Computed values

crystal  space group  case  theory  remark  result  observed
La2Au4Zn2GaSn  C222  -  LAK  doubtful: it includes the strain energy of another functional's geometry  heat of formation -0.58 eV/atom  -
Ba2La2CoTe2O12  R-3  T = 600 K  r²SCAN+U  -  frequency at 50% cumulative lattice thermal conductivity for 100 nm grains 52 cm-1; frequency at 90% cumulative lattice thermal conductivity for 100 nm grains 204 cm-1  -
zinc-blende cadmium telluride  F-43m  Ru hopping between interstitial positions, 2+ charge state, unpaired electrons: 4  r²SCAN  The search reached its limit of time before it had tried every likely hop, so a lower path is likelier than usual  migration barrier for 3D percolation 0.40 eV  -
monoclinic hafnium tritelluride (10-1)/silicon carbide (110) [F-43m] junction, lattice match 2  -  -  r²SCAN+rVV10  -  minimum interfacial distance 2.20 Å; interface dipole potential step ΔV -0.355 eV  -
PtZn2In  P63/mmc  -  r²SCAN  -  minimum Pt–Zn interatomic distance 2.57 Å; minimum Pt–In interatomic distance 2.61 Å  -
majindeite (Mg2Mo3O8)  -  H interstitial (H_{i})  r²SCAN with HSE06 band edges  -  number of unpaired spins in charge state +1 0.00; number of unpaired spins in charge state 0 1; number of unpaired spins in charge state -1 0.00  -
LaAuZn2  R3m  -  rMS-RPBEl  -  N(E) within ~0.2 eV of EF 0.880 states/eV per atom; mean magnitude of the group velocity on the Fermi surface 3.780 10⁵ m/s  -
Lu16O16TeSe7 (13-1)  C2/m  -  r²SCAN  -  E_surf 0.83 J/m²  -
orthorhombic BaPd(010)/tetragonal Ta2Ni(110) junction  -  -  r²SCAN+rVV10  -  W_sep 2.08 J/m²; minimum interfacial distance 2.73 Å; work function of BaPd minus that of Ta2Ni -1.81 eV  -
monoclinic HZO(001)/tetragonal tungsten disilicide (001) junction  -  -  r²SCAN+rVV10  an idealized interface; this method failed its lab check  clamped-ion inverse interface capacitance 0.1 m²/F; added EOT (electronic response only) 0.0 Å  -
Cs2Pt3S4  Fmmm  T = 300 K  r²SCAN+rVV10  -  heat-carrier mean free path (median) 17 nm; median group velocity of heat-carrying phonons 1.5 km/s; median heat-carrier lifetime 12 ps  -
BaZnAs2O7  P21/c  -  r²SCAN  -  stiffness coefficient c46 -9.0 GPa  -
TaNbZn6  P4/mmm  -  GGA-PBEsol  without LO-TO splitting  highest phonon wavenumber at q = 0 (without LO–TO splitting) 248 cm-1  -
Na8Sb2Se  Immm  -  r²SCAN+rVV10  -  heat of formation -0.72 eV/atom  -
Cs5LiFe2F12  R-3m  -  r²SCAN+U  -  average QTAIM charge of Cs 0.93 e; average QTAIM charge of Li 0.91 e; average QTAIM charge of Fe 2.11 e; average QTAIM charge of F -0.81 e  -
Cd2SeS  P3m1  -  Stillinger-Weber (force field)  -  frequency of the highest optical mode at Γ in the computed cell 363.1 cm-1  -
TlVF4  P21/m  -  HSE  -  magnitude of the largest V magnetic moment within atomic spheres 1.52 μB  -
MgCd2ZnO4  Imma  Al dopant on a Zn site (Al_{Zn})  HSE  further charges may be stable  (+1/0) defect level above the top of the valence band 1.92 eV; (+1/0) defect level below the bottom of the conduction band 0.00 eV  -
fluorite-type copper dialuminide  -  -  r²SCAN  -  magnetic moment per atom 0.00 μB/atom  -
Zr2MoAg  P4/mmm  -  r²SCAN  -  volume 19.4 Å3/atom  -
Li2PbGeS4  I-42m  -  HSEsol  -  calculated band gap 3.00 eV  band gap = 2.41 eV
La3Rh4Al2  C2/m  -  r²SCAN  -  unscreened Drude plasma frequency ħω_p 3.29 eV; smallest principal value of unscreened ħω_p 2.66 eV; lowest plasmon energy 12.23 eV; solar energy absorption of an opaque layer 42 %; daylight transmittance of a 10 nm film 24 %; width of the photon-energy range with hyperbolic dispersion 0.00 eV  -
Na2Mg(SO3)2·2H2O  P-1  holes  HSE06 + spin-orbit coupling  The holes are so heavy that they may hop rather than move in bands, which the calculation assumes  thermopower at 900 K for a doping level of 1e+18 cm⁻³ 861 uV/K; thermopower at 900 K for a doping level of 1e+19 cm⁻³ 663 uV/K; thermopower at 900 K for a doping level of 1e+20 cm⁻³ 464 uV/K; thermopower at 900 K for a doping level of 1e+21 cm⁻³ 267 uV/K  -
SrAg3In2  P63/mmc  -  r²SCAN  -  minimum Ag–In interatomic distance 2.75 Å; NN Ag–Ag separation 3.08 Å; minimum Sr–In interatomic distance 3.51 Å  -